formula	space group	system	theory	remark	volume [Å³ per atom]	observed
SrMgSnSe4	Fdd2	-	GGA-PBE	-	29.8	volume 28.47 Å³/atom (293 K, diffraction)
α-ZrSi	-	-	r2SCAN meta-GGA	-	17.7	volume 17.41 Å³/atom (diffraction)
Ba2ScBiO6	R-3	under biaxial strain of -1% in the (0001) plane	SevenNet-0 (machine-learned potential)	doubtful	15.1	-
Cs5Np2F12	P-1	-	r²SCAN+U	-	22.0	-
2H-CrS2	-	-	rVV10	-	16.8	-
Pd4Se	P-421c	-	SCAN+rVV10	-	15.4	-
MgRhCuIn	F-43m	-	r2SCAN meta-GGA	-	15.7	-
ScGeSbTe4	R3m	-	r²SCAN+rVV10	-	30.1	-
BeAg2SnTe4	Ama2	-	GGA-PBEsol	-	29.6	-
AgAl7	R-3m	-	GGA-PBEsol	-	16.2	-
La2AsBi	Fd-3m	-	r2SCAN meta-GGA	-	33.1	-
CsAgMoBr6	C2	-	r²SCAN+U+rVV10	-	36.8	-